With r²SCAN+rVV10, we obtain for Li2(OH)2·H2O (Ama2, orthorhombic) a ρ of 1.71 g/cm³, a decomposition energy (negative if stable) of 50 meV/atom and an atomization energy per atom of 3.78 eV/atom.
With PBEsol with the coupling to phonons, we obtain for AgSe2 (Pa-3, cubic) a Sommerfeld constant γ of 6.03 mJ/(mol K²).
With PBE, we obtain for SrH2 (Fm-3m) a total (electronic + ionic) dielectric constant of 9.6.
With r²SCAN, we obtain for ThFe2B2 (Fddd) a net magnetization of 0.00 μB per atom.
With PBE, we obtain for TlGeBr3 (R-3, rhombohedral) (window: 120 400) a dominant Raman peak position (120–400 cm⁻¹ window) of 185 1/cm, a dS/dΩ of the strongest Raman line within 120–400 cm⁻¹ of 1042.1 10⁻⁹ per cm and steradian, a total Raman dS/dΩ (non-LO modes, 120–400 cm⁻¹) of 1574.9 10⁻⁹ per cm and steradian, an integrated intensity of the strongest Raman peak between 120 and 400 cm⁻¹ relative to the total above 50 cm⁻¹ (LO modes excluded) of 20 % and a highest zone-centre vibrational wavenumber excluding the longitudinal-optical (LO) shift of 204 1/cm.
Calculations on CsCl-type MgAg (+0.8% biaxial strain parallel to (110)) with optB88-vdW yield a mean atomic volume of 18.5 Å3/atom. Measurements on unstrained MgAg (Pm-3m) find a volume of 16.85 Å³/atom (diffraction).
With r²SCAN, we obtain for Zr4ON4 (I4/m, tetragonal) a formation energy of -2.12 eV/atom.
Calculations on SrMg2As2 (P-3m1, trigonal) (start: r²SCAN) with G₀W₀@r²SCAN yield a minimum direct G0W0 band gap (r2SCAN starting point) of 2.75 eV and a G₀W₀/r²SCAN gap difference Eg(direct) − Eg(fundamental) of 0.34 eV.
Calculations on NaLiPb2F6 (Fm-3m, cubic) with r²SCAN+rVV10 yield a ρ of 7.51 g/cm³, a decomposition energy (negative if stable) of 104 meV/atom and an atomization energy per atom of 4.12 eV/atom.
With PBEsol, we obtain for Ca2GaSn (Amm2, orthorhombic) a twice the first moment of the Eliashberg function α²F(ω) of 46 meV² and a logarithmically averaged phonon energy ħω_log of 12.4 meV.
With LDA, we obtain for epsilon-TiH2 (+3.38% shear, axes [001] and [110]) a N(E) within ~0.2 eV of EF of 0.378 states/eV per atom, an average vF of 2.434 10⁵ m/s, a direction-averaged Drude plasma frequency of 3.196 eV, a ρ × λ (directional average) of 14.70 10⁻¹⁶ Ω m², an E(ε) − E(0) of 0.297 meV/atom and a shearing stress (τ) of 0.771 GPa.
Calculations on ZrIBr (P21/m, monoclinic) with r²SCAN+rVV10 yield a mean atomic volume of 29.1 Å3/atom.
Calculations on CsUO2(PO4) (P4/nmm, tetragonal) with PBE yield a formation energy of -2.71 eV/atom.
With PET-OMat-S+D3(BJ) (machine-learned potential), we obtain for cubic BAs (-3% biaxial strain parallel to (001)) an E(ε) − E(0) of 25.25 meV/atom and a half-trace of the in-plane stress tensor (compression negative) of -10.34 GPa.
With PET-OMat-S (machine-learned potential), we obtain for Ga2AlNAs2 (I-4m2) a lowest zone-center optical phonon frequency (negative if imaginary) of 76.67 1/cm.
With PBE, we obtain for a (101)-oriented surface of BaRhPb (Pnma, orthorhombic) a surface energy γ of 0.42 J m⁻².